When PdSe2 (Pbca) is measured, a = 5.741, b = 5.866, c = 7.691 Å (powder, on the paper's own axes). When unstrained PdSe2 (distorted pyrite-type orthorhombic, Pbca) is measured, the density is 6.77 g/cm³. We ran PBEsol on the palladium selenide PdSe$_2$ in Pbca (uniaxially strained by +2% along [100]) and found that its a is 6.108 Å, its unit cell dimension b is 6.272 Å, its lattice parameter c is 6.095 Å, its volumetric mass density is 7.519 g/cc, its average nearest-neighbour interatomic distance is 2.484 Å and its shortest Pd nearest-neighbour distance is 2.555 Å.